First-principles data

At the r2SCAN meta-GGA level, orthorhombic magnesium orthosilicate (Fddd, orthorhombic) (remark: without LO-TO splitting) shows a top zone-centre optical mode of 988 cm^-1. In the lab, Mg2SiO4 (Fd-3m) shows a highest zone-centre phonon of 834 cm⁻¹ (Raman).
At the r2SCAN+rVV10 level, tetragonal C12H36Cl2MoP4 (I-42m, tetragonal) (remark: without LO-TO splitting) shows a top zone-centre optical mode of 3153 cm^-1.
At the r2SCAN meta-GGA level, GaIn3As4 (P-3m1) (+3% shear strain between [1-100] and [0001]) (remark: without LO-TO splitting) shows a top zone-centre optical mode of 154 cm^-1.
At the r2SCAN meta-GGA level, rhombohedral ZnCdMg2O4 (R3m, rhombohedral) (remark: without LO-TO splitting) shows a top zone-centre optical mode of 610 cm^-1.
At the DFT (PBEsol) level, rhombohedral AlGa3P3N (R3m, rhombohedral) (remark: without LO-TO splitting) shows a top zone-centre optical mode of 573 cm^-1.
According to MACE-MPA-0 (machine-learned potential), tetragonal Ni2PdPt2Mn5 (P4/mmm, tetragonal) (remark: without LO-TO splitting) has a top zone-centre optical mode of 242 cm^-1.
At the DFT (PBEsol) level, rhombohedral Au3Rb2CsP2 (R-3m, rhombohedral) (remark: without LO-TO splitting) shows a top zone-centre optical mode of 330 cm^-1.
According to DFT-LDA, alpha-selenium dioxide (ε_biax = -3% in the (001) plane) (remark: without LO-TO splitting) has a top zone-centre optical mode of 876 cm^-1.
At the r2SCAN meta-GGA level, monoclinic CuYS2 (P2/m, monoclinic) (remark: without LO-TO splitting) shows a top zone-centre optical mode of 334 cm^-1.
According to PET-OMAD-S (machine-learned potential), half-Heusler TiCoAs (F-43m) (remark: without LO-TO splitting) has a top zone-centre optical mode of 280 cm^-1.
According to PET-OMat-S (machine-learned potential), orthorhombic WNbAsP (Imm2, orthorhombic) (remark: without LO-TO splitting) has a top zone-centre optical mode of 376 cm^-1.
According to MACE-MPA-0 (machine-learned potential), triclinic HgCdC4N4Se3S (P1, triclinic) (remark: without LO-TO splitting) has a top zone-centre optical mode of 2152 cm^-1.